First-principles data

Compound & Space group & System & Method & Remark & Result & experiment \\
\hline
orthorhombic YFeSn$_{3}$ & Cmmm, No. 65 & - & DFT-r2SCAN & - & E$_{hull}$ 169 meV/atom; cohesive energy 3.93 eV/atom; density of states at the Fermi level 0.45 per eV per atom; band-structure Sommerfeld coefficient γ$_{band}$ 5.35 mJ/(mol K²); ρ 6.90 g cm⁻³; ΔE$_{f}$ with SOC -0.215 eV/atom & - \\
orthorhombic MnCo$_{5}$Zn$_{6}$ & Immm, No. 71 & - & DFT-r2SCAN & - & E$_{hull}$ 48 meV/atom; cohesive energy 3.02 eV/atom; density of states at the Fermi level 0.41 per eV per atom; band-structure Sommerfeld coefficient γ$_{band}$ 11.5 mJ/(mol K²); ρ 8.29 g cm⁻³ & - \\
cubic Co$_{3}$Si & Pm$\bar{3}$m, No. 221 & - & PBEsol+DMFT & - & electronic specific-heat coefficient γ 31.688 mJ/(mol K²) & - \\
rhombohedral silver triflate (AgCSO$_{3}$F$_{3}$) & R$\bar{3}$, No. 148 & - & r2SCAN+rVV10 & - & heat capacity at 50 K and constant volume 56.7 J/(mol K); heat capacity at 100 K and constant volume 86.4 J/(mol K); heat capacity at 200 K and constant volume 124.2 J/(mol K); heat capacity at 298 K and constant volume 149.4 J/(mol K); heat capacity at 600 K and constant volume 191.7 J/(mol K); heat capacity at 1000 K and constant volume 210.6 J/(mol K) & - \\
cubic Mg$_{3}$InN & Pm$\bar{3}$m, No. 221 & - & DFT-PBEsol & - & lowest zone-center optical phonon frequency (negative if imaginary) 149.5 cm^-1; directionally averaged linear coefficient of thermal expansion (CTE) at room temperature 15.31 ×10⁻⁶ K⁻¹; overall Grueneisen parameter (T = 300 K) 1.524; constant-pressure heat capacity at room temperature 113.90 J/(mol K); absolute entropy at 298.15 K 134.60 J/(mol K) & - \\
Ti4CSb2 & I4/mmm & - & DFT-r2SCAN & - & E$_{hull}$ 54 meV/atom; cohesive energy 5.16 eV/atom; density of states at the Fermi level 0.77 per eV per atom; band-structure Sommerfeld coefficient γ$_{band}$ 12.67 mJ/(mol K²); ρ 6.03 g cm⁻³; ΔE$_{f}$ with SOC -0.664 eV/atom & - \\
cubic AgTe$_{3}$ & Im$\bar{3}$m, No. 229 & - & r2SCAN+rVV10 & - & heat capacity at 50 K and constant volume 62.0 J/(mol K); heat capacity at 100 K and constant volume 87.2 J/(mol K); heat capacity at 200 K and constant volume 96.4 J/(mol K); heat capacity at 298 K and constant volume 98.0 J/(mol K); heat capacity at 600 K and constant volume 99.2 J/(mol K); heat capacity at 1000 K and constant volume 99.6 J/(mol K) & - \\
orthorhombic TbPdGe$_{2}$ & Immm, No. 71 & - & DFT-r2SCAN & - & E$_{hull}$ 3 meV/atom; density of states at the Fermi level 0.33 per eV per atom; band-structure Sommerfeld coefficient γ$_{band}$ 3.08 mJ/(mol K²); ρ 8.83 g cm⁻³ & - \\
monoclinic Y$_{4}$Cu$_{2}$In$_{5}$ & P2/m, No. 10 & - & DFT-r2SCAN & - & E$_{hull}$ 68 meV/atom; cohesive energy 3.78 eV/atom; density of states at the Fermi level 0.57 per eV per atom; band-structure Sommerfeld coefficient γ$_{band}$ 14.7 mJ/(mol K²); ρ 6.67 g cm⁻³ & - \\
tetragonal Ca$_{3}$Ga$_{2}$ & P4/mbm, No. 127 & - & DFT-r2SCAN & - & E$_{hull}$ 49 meV/atom; cohesive energy 2.80 eV/atom; density of states at the Fermi level 0.65 per eV per atom; band-structure Sommerfeld coefficient γ$_{band}$ 7.60 mJ/(mol K²); ρ 3.07 g cm⁻³ & - \\
tetragonal La$_{4}$NbN$_{5}$ & I4, No. 79 & - & DFT-r2SCAN & - & E$_{hull}$ 38 meV/atom; cohesive energy 6.08 eV/atom; density of states at the Fermi level 0.33 per eV per atom; band-structure Sommerfeld coefficient γ$_{band}$ 7.8 mJ/(mol K²); ρ 7.07 g cm⁻³ & - \\
monoclinic ScNb$_{2}$Pt$_{6}$Ni$_{3}$ & C2/m, No. 12 & - & PBEsol+DMFT & - & electronic specific-heat coefficient γ 25.49 mJ/(mol K²) & - \\
NiSe2 & C2/m & +3.6% biaxial strain in the (001) plane & PBEsol+DMFT & - & electronic specific-heat coefficient γ 5.076 mJ/(mol K²) & unstrained NiSe2 (Pa-3): Sommerfeld coefficient 8.49 mJ/(mol K²) (by heat capacity) \\
hexagonal Sr$_{2}$PdAuSb$_{2}$ & P$\bar{6}$m2, No. 187 & - & r2SCAN+rVV10 & - & E$_{hull}$ 0.0 meV/atom; cohesive energy 3.96 eV/atom; density of states at the Fermi level 0.21 per eV per atom; band-structure Sommerfeld coefficient γ$_{band}$ 3.00 mJ/(mol K²); ρ 7.29 g cm⁻³; ΔE$_{f}$ with SOC -1.005 eV/atom & - \\
ZrTiSe2Te2 & P2/m & - & PBEsol+DMFT & - & electronic specific-heat coefficient γ 3.588 mJ/(mol K²) & - \\
BaNi2P4 & I4/mmm & - & DFT-r2SCAN & - & E$_{hull}$ 0.0 meV/atom; cohesive energy 4.31 eV/atom; density of states at the Fermi level 0.37 per eV per atom; band-structure Sommerfeld coefficient γ$_{band}$ 6.09 mJ/(mol K²); ρ 5.12 g cm⁻³ & - \\
rhombohedral Y$_{4}$Rh$_{9}$Ga$_{5}$ & R$\bar{3}$m, No. 166 & - & DFT-r2SCAN & - & E$_{hull}$ 0.0 meV/atom; cohesive energy 5.31 eV/atom; density of states at the Fermi level 0.47 per eV per atom; band-structure Sommerfeld coefficient γ$_{band}$ 20.0 mJ/(mol K²); ρ 8.82 g cm⁻³ & - \\
tetragonal Cs$_{2}$PdAuBr$_{6}$ & I4/mmm, No. 139 & - & r2SCAN+rVV10 & - & E$_{hull}$ 10 meV/atom; cohesive energy 2.94 eV/atom; density of states at the Fermi level 0.16 per eV per atom; band-structure Sommerfeld coefficient γ$_{band}$ 3.8 mJ/(mol K²); ρ 5.76 g cm⁻³; ΔE$_{f}$ with SOC -1.059 eV/atom & - \\
amorphous Si61Y39 oxide & - & - & r2SCAN+rVV10 & a learned potential made the glass & vibrational entropy at 300 K 2.01 k_B per atom; zero-point energy 88.5 meV/atom & - \\
hexagonal SrAs & P$\bar{6}$2m, No. 189 & temperature: 300 & PET-OMAD, anharmonic (SCPH), at 300 K, on a structure that the potential relaxed and DFT didn't & - & mean atomic volume at room temperature by SCPH with a machine-learned force field (MLFF) 30.29 Å³/atom; vibrational entropy at 300 K by SCPH in a learned potential 80.8 J/(mol K) & - \\
Zr3PdZn8 & R3m & - & DFT-r2SCAN & - & E$_{hull}$ 21 meV/atom; cohesive energy 3.12 eV/atom; density of states at the Fermi level 0.33 per eV per atom; band-structure Sommerfeld coefficient γ$_{band}$ 9.2 mJ/(mol K²); ρ 7.91 g cm⁻³ & - \\
rhombohedral CaPd$_{6}$Al$_{12}$ & R$\bar{3}$m, No. 166 & - & DFT-r2SCAN & - & E$_{hull}$ 103 meV/atom; cohesive energy 4.29 eV/atom; density of states at the Fermi level 0.22 per eV per atom; band-structure Sommerfeld coefficient γ$_{band}$ 9.7 mJ/(mol K²); ρ 5.16 g cm⁻³ & - \\
Ba3CdTe2O9 & P-3m1 & - & DFT-r2SCAN & - & E$_{hull}$ 87 meV/atom; cohesive energy 4.54 eV/atom; density of states at the Fermi level 0.013 per eV per atom; band-structure Sommerfeld coefficient γ$_{band}$ 0.4 mJ/(mol K²); ρ 6.74 g cm⁻³; ΔE$_{f}$ with SOC -2.050 eV/atom & - \\
Mn2AlInN & P4/mmm & on the lattice of Mn2FeInN & PBEsol+DMFT & - & electronic specific-heat coefficient γ 50.80 mJ/(mol K²) & - \\
orthorhombic Nb$_{3}$GeC & Cmcm, No. 63 & - & DFT-r2SCAN & - & E$_{hull}$ 0.0 meV/atom; cohesive energy 6.79 eV/atom; density of states at the Fermi level 0.45 per eV per atom; band-structure Sommerfeld coefficient γ$_{band}$ 5.30 mJ/(mol K²); ρ 8.17 g cm⁻³ & - \\
Ti3Cu4Si2 & P-62m & - & DFT-r2SCAN & - & E$_{hull}$ 9 meV/atom; cohesive energy 4.77 eV/atom; density of states at the Fermi level 0.45 per eV per atom; band-structure Sommerfeld coefficient γ$_{band}$ 9.54 mJ/(mol K²); ρ 6.20 g cm⁻³ & - \\
tetragonal Ba$_{2}$Zn & I4/mmm, No. 139 & - & r2SCAN+rVV10 & - & E$_{hull}$ 0.0 meV/atom; cohesive energy 2.19 eV/atom; density of states at the Fermi level 1.07 per eV per atom; band-structure Sommerfeld coefficient γ$_{band}$ 7.59 mJ/(mol K²); ρ 4.44 g cm⁻³ & - \\
orthorhombic Cu$_{2}$CdGeTe$_{2}$Se$_{2}$ & Fmm2, No. 42 & - & r2SCAN+rVV10 & - & E$_{hull}$ 30 meV/atom; cohesive energy 3.29 eV/atom; density of states at the Fermi level 0.006 per eV per atom; band-structure Sommerfeld coefficient γ$_{band}$ 0.120 mJ/(mol K²); ρ 5.93 g cm⁻³; ΔE$_{f}$ with SOC -0.277 eV/atom & - \\
SrSc(BO3)2 & R-3 & - & DFT-r2SCAN & - & S$_{vib}$ at 50 K 18 J/(mol K); S$_{vib}$ at 100 K 57 J/(mol K); S$_{vib}$ at 200 K 135 J/(mol K); S$_{vib}$ at 298 K 198 J/(mol K); S$_{vib}$ at 600 K 335 J/(mol K); S$_{vib}$ at 1000 K 451 J/(mol K) & - \\
orthorhombic Y$_{2}$ReC$_{2}$ & Pnma, No. 62 & - & DFT-r2SCAN & - & E$_{hull}$ 0.0 meV/atom; cohesive energy 6.75 eV/atom; density of states at the Fermi level 0.38 per eV per atom; band-structure Sommerfeld coefficient γ$_{band}$ 4.50 mJ/(mol K²); ρ 7.75 g cm⁻³; ΔE$_{f}$ with SOC -0.539 eV/atom & - \\
Fe2AlSi & P4/mmm & (110) surface, 7.9 Å film & PBEsol+DMFT & - & electronic specific-heat coefficient γ 23.028 mJ/(mol K²) & - \\
tetragonal Ca$_{4}$LaMg$_{5}$ & P4/mmm, No. 123 & - & DFT-r2SCAN & - & E$_{hull}$ 20 meV/atom; cohesive energy 2.17 eV/atom; density of states at the Fermi level 0.80 per eV per atom; band-structure Sommerfeld coefficient γ$_{band}$ 18.9 mJ/(mol K²); ρ 2.22 g cm⁻³ & - \\